Computed values

r2SCAN meta-GGA predicts that Hf2CoAs2 (No. 194) has a convex hull distance ΔE_hull of 84 meV per atom, a cohesive energy (E_coh) of 5.51 eV per atom, a N(EF) of 0.26 per eV per atom, a Sommerfeld constant without mass enhancement of 3.10 mJ/(mol K²), a volumetric mass density of 11.11 g/cm3 and a formation energy with SOC of -0.865 eV per atom.
PBEsol+DMFT predicts that FeCoSi (No. 62) (at 7.5 GPa) has a γel of 16.062 mJ/(mol K²).
PBEsol+DMFT predicts that D022 VAl3 (I4/mmm) has a γel of 3.160 mJ/(mol K²).
r2SCAN meta-GGA gives La4Ir3 (No. 220) a convex hull distance ΔE_hull of 0.0 meV per atom, a cohesive energy (E_coh) of 6.06 eV per atom, a N(EF) of 0.67 per eV per atom, a Sommerfeld constant without mass enhancement of 11.06 mJ/(mol K²), a volumetric mass density of 10.36 g/cm3 and a formation energy with SOC of -0.717 eV per atom.
PBEsol+DMFT predicts that the (11-20) surface plane of CoAuAgSn2 (No. 156) (4.3 Å film) has a γel of 16.830 mJ/(mol K²).
r2SCAN meta-GGA gives Ca3Zn9Al2 (No. 71) a convex hull distance ΔE_hull of 18 meV per atom, a cohesive energy (E_coh) of 2.19 eV per atom, a N(EF) of 0.38 per eV per atom, a Sommerfeld constant without mass enhancement of 12.5 mJ/(mol K²) and a volumetric mass density of 4.95 g/cm3.
r2SCAN meta-GGA gives Ti8PtSn2 (C2/m) a convex hull distance ΔE_hull of 87 meV per atom, a cohesive energy (E_coh) of 4.91 eV per atom, a N(EF) of 0.88 per eV per atom, a Sommerfeld constant without mass enhancement of 22.8 mJ/(mol K²), a volumetric mass density of 6.99 g/cm3 and a formation energy with SOC of -0.395 eV per atom.
PBEsol+DMFT gives RuCo7 (P-6m2) a γel of 95.44 mJ/(mol K²).
r2SCAN meta-GGA gives SrMgAu2Ge (No. 44) a convex hull distance ΔE_hull of 87 meV per atom, a cohesive energy (E_coh) of 3.45 eV per atom, a N(EF) of 0.45 per eV per atom, a Sommerfeld constant without mass enhancement of 5.25 mJ/(mol K²), a volumetric mass density of 8.66 g/cm3 and a formation energy with SOC of -0.619 eV per atom.
PET-OMat, harmonic, on a structure that the potential relaxed and DFT didn't predicts that MnAl3Ge (Pmm2) has an upper edge divided by lower edge of the lowest-frequency gap in the phonon spectrum computed with a machine-learning force field (1 without a gap) of 1, a MLIP zero-point energy E_ZPE of 41.6 meV per atom and a vibrational entropy at 298 K from a machine-learning potential of 134.5 J/(mol K).
PBEsol+DMFT gives W2Mo (No. 63) a γel of 3.648 mJ/(mol K²).
r2SCAN meta-GGA gives ZrNiCuSi2 (No. 119) a convex hull distance ΔE_hull of 0.0 meV per atom, a cohesive energy (E_coh) of 5.41 eV per atom, a N(EF) of 0.25 per eV per atom, a Sommerfeld constant without mass enhancement of 3.00 mJ/(mol K²) and a volumetric mass density of 6.46 g/cm3.
r2SCAN+rVV10 predicts that melt-quenched amorphous SiCaON (37.3 at.% Si, 2 at.% Ca, 29.2 at.% O and 31.6 at.% N) (remark: a learned potential made the glass) has a vibrational entropy at 300 K of 1.40 k_B per atom and a zero-point energy per atom of 107 meV per atom.
r2SCAN meta-GGA predicts that YCu2Se3 (No. 12) has a convex hull distance ΔE_hull of 90 meV per atom, a cohesive energy (E_coh) of 4.19 eV per atom, a N(EF) of 0.63 per eV per atom, a Sommerfeld constant without mass enhancement of 8.94 mJ/(mol K²) and a volumetric mass density of 5.45 g/cm3.
r2SCAN meta-GGA predicts that ordered Ba0.6Ca0.4 (No. 63) has a cohesive energy (E_coh) of 2.08 eV per atom, a N(EF) of 0.53 per eV per atom, a Sommerfeld constant without mass enhancement of 1.25 mJ/(mol K²) and a volumetric mass density of 2.90 g/cm3.
r2SCAN meta-GGA gives CaIn3 (No. 194) a convex hull distance ΔE_hull of 46 meV per atom, a cohesive energy (E_coh) of 2.72 eV per atom, a N(EF) of 0.38 per eV per atom, a Sommerfeld constant without mass enhancement of 3.56 mJ/(mol K²) and a volumetric mass density of 6.16 g/cm3.
r2SCAN meta-GGA gives thallium dihydrogen phosphite (TlH2PO3) (No. 33) a heat capacity at constant volume (50 K) of 43.4 J/(mol K), a heat capacity at constant volume (100 K) of 63.0 J/(mol K), a heat capacity at constant volume (200 K) of 83.3 J/(mol K), a heat capacity at constant volume (298 K) of 99.4 J/(mol K), a heat capacity at constant volume (600 K) of 133.0 J/(mol K) and a heat capacity at constant volume (1000 K) of 152.6 J/(mol K).
r2SCAN meta-GGA predicts that VSnSb (No. 70) has a convex hull distance ΔE_hull of 91 meV per atom, a cohesive energy (E_coh) of 3.58 eV per atom, a N(EF) of 0.55 per eV per atom, a Sommerfeld constant without mass enhancement of 3.87 mJ/(mol K²), a volumetric mass density of 7.96 g/cm3 and a formation energy with SOC of -0.088 eV per atom.
r2SCAN meta-GGA gives Zn2Sc2O5 (No. 160) a phonon contribution to the entropy (T = 50 K) of 9.9 J/(mol K), a phonon contribution to the entropy (T = 100 K) of 42.3 J/(mol K), a phonon contribution to the entropy (T = 200 K) of 116.1 J/(mol K), a phonon contribution to the entropy (T = 298 K) of 180.0 J/(mol K), a phonon contribution to the entropy (T = 600 K) of 316.8 J/(mol K) and a phonon contribution to the entropy (T = 1000 K) of 426.6 J/(mol K).
PBEsol+DMFT gives ScFeC2 (No. 38) a γel of 13.212 mJ/(mol K²).
r2SCAN meta-GGA gives Ba3MgSb2O9 (No. 164) a phonon contribution to the entropy (T = 50 K) of 21 J/(mol K), a phonon contribution to the entropy (T = 100 K) of 87 J/(mol K), a phonon contribution to the entropy (T = 200 K) of 225 J/(mol K), a phonon contribution to the entropy (T = 298 K) of 336 J/(mol K), a phonon contribution to the entropy (T = 600 K) of 568 J/(mol K) and a phonon contribution to the entropy (T = 1000 K) of 753 J/(mol K).
r2SCAN meta-GGA gives Pa6C5H (No. 12) a convex hull distance ΔE_hull of 0.0 meV per atom, a cohesive energy (E_coh) of 7.10 eV per atom, a N(EF) of 0.62 per eV per atom, a Sommerfeld constant without mass enhancement of 17.4 mJ/(mol K²), a volumetric mass density of 12.57 g/cm3 and a formation energy with SOC of -0.588 eV per atom.
r2SCAN meta-GGA predicts that AgAu6Al (P4/mmm) has a convex hull distance ΔE_hull of 32 meV per atom, a cohesive energy (E_coh) of 3.50 eV per atom, a N(EF) of 0.30 per eV per atom, a Sommerfeld constant without mass enhancement of 5.60 mJ/(mol K²), a volumetric mass density of 15.99 g/cm3 and a formation energy with SOC of -0.135 eV per atom.
r2SCAN+U gives Al4Cr2O9 (No. 165) a heat capacity at constant volume (50 K) of 6 J/(mol K), a heat capacity at constant volume (100 K) of 46 J/(mol K), a heat capacity at constant volume (200 K) of 165 J/(mol K), a heat capacity at constant volume (298 K) of 244 J/(mol K), a heat capacity at constant volume (600 K) of 333 J/(mol K) and a heat capacity at constant volume (1000 K) of 358 J/(mol K).
r2SCAN meta-GGA predicts that Mg8Pd2Au (No. 12) has a convex hull distance ΔE_hull of 28 meV per atom, a cohesive energy (E_coh) of 2.73 eV per atom, a N(EF) of 0.35 per eV per atom, a Sommerfeld constant without mass enhancement of 9.0 mJ/(mol K²), a volumetric mass density of 4.80 g/cm3 and a formation energy with SOC of -0.431 eV per atom.
r2SCAN+U predicts that Dy2Co(SO4)2(TeO3)2 (No. 2) has a phonon contribution to the entropy (T = 50 K) of 38 J/(mol K), a phonon contribution to the entropy (T = 100 K) of 124 J/(mol K), a phonon contribution to the entropy (T = 200 K) of 290 J/(mol K), a phonon contribution to the entropy (T = 298 K) of 422 J/(mol K), a phonon contribution to the entropy (T = 600 K) of 718 J/(mol K) and a phonon contribution to the entropy (T = 1000 K) of 966 J/(mol K).
r2SCAN+rVV10 gives CsHgCl2 (No. 139) a convex hull distance ΔE_hull of 49 meV per atom, a cohesive energy (E_coh) of 2.53 eV per atom, a N(EF) of 0.006 per eV per atom, a Sommerfeld constant without mass enhancement of 0.060 mJ/(mol K²), a volumetric mass density of 5.21 g/cm3 and a formation energy with SOC of -1.484 eV per atom.
DFT (PBEsol) predicts that hexagonal lanthanum oxide (La2O3) has a min. optical phonon freq. at Γ (imag. as negative) of 103.9 1/cm, an average linear thermal expansion coefficient at room temperature of 12.62 ppm/K, a CTE perpendicular to c at room temperature of 10.46 ppm/K, a linear expansion coefficient α∥c at room temperature of 16.92 ppm/K, a heat-capacity-weighted average of the mode Grüneisen parameters at room temperature of 1.983 and a CP(T = 300 K) of 110.15 J/(mol K). Experiment gives it a linear thermal expansion coefficient of 12 10⁻⁶/K (298 to 1273 K), a linear thermal expansion coefficient of 11.9 10⁻⁶/K (hexagonal) and a heat capacity of 108.8 J/(mol K) (298.15 K, evaluated compilation).
r2SCAN meta-GGA gives Nb2Cr3Si (No. 166) a convex hull distance ΔE_hull of 111 meV per atom, a cohesive energy (E_coh) of 4.88 eV per atom, a N(EF) of 0.47 per eV per atom, a Sommerfeld constant without mass enhancement of 6.72 mJ/(mol K²) and a volumetric mass density of 7.48 g/cm3.
DFT (PBEsol) predicts that IrPt2 (No. 164) has an entropy at 298.15 K of 117.96 J/(mol K).
r2SCAN meta-GGA gives Pt2Ag3Au4 (No. 12) a convex hull distance ΔE_hull of 30 meV per atom, a cohesive energy (E_coh) of 3.78 eV per atom, a N(EF) of 0.27 per eV per atom, a Sommerfeld constant without mass enhancement of 5.76 mJ/(mol K²), a volumetric mass density of 16.45 g/cm3 and a formation energy with SOC of -0.030 eV per atom.
PBEsol+DMFT predicts that Zr2VMnGe2 (No. 115) has a γel of 32.106 mJ/(mol K²).